{"compound": "PbGa12O19", "space_group": "P63/mmc, hexagonal", "method": "DFT (r2SCAN)", "volume [Å³/atom]": 10}
{"compound": "ZnSb2Se", "space_group": "R3m, rhombohedral", "method": "hybrid DFT (HSE06)", "volume [Å³/atom]": 30}
{"compound": "NiPdAu2Sn8", "space_group": "I4/mmm, tetragonal", "method": "DFT-PBEsol", "volume [Å³/atom]": 23}
{"compound": "W5Ge3", "space_group": "P4/mmm", "method": "DFT (r2SCAN)", "volume [Å³/atom]": 17}
{"compound": "CsRbK2Pt2Te4", "space_group": "C2", "method": "DFT-PBEsol", "volume [Å³/atom]": 34}
{"compound": "BaSc2Sb2O", "space_group": "P4/mmm, tetragonal", "method": "r²SCAN+rVV10", "volume [Å³/atom]": 25}
{"compound": "CoSn2", "space_group": "I4/mcm", "method": "PET-OMat-S (machine-learned potential)", "volume [Å³/atom]": 19, "lab value": "volume 18.42 Å³/atom (diffraction)"}
{"compound": "Sr2Ca2Bi2S", "space_group": "Fmmm, orthorhombic", "method": "hybrid DFT (HSE06)", "volume [Å³/atom]": 34}
{"compound": "Bi4Se5", "space_group": "R-3m, rhombohedral", "method": "r²SCAN+rVV10", "volume [Å³/atom]": 30}
{"compound": "Ni4Co4Si3Ge", "space_group": "Pm", "method": "DFT (r2SCAN)", "volume [Å³/atom]": 11}
{"compound": "TaV3O6", "space_group": "R3, rhombohedral", "method": "r²SCAN+U+rVV10", "volume [Å³/atom]": 11}
{"compound": "Ba2Ir3O9", "space_group": "I23, cubic", "method": "DFT (r2SCAN)", "volume [Å³/atom]": 15}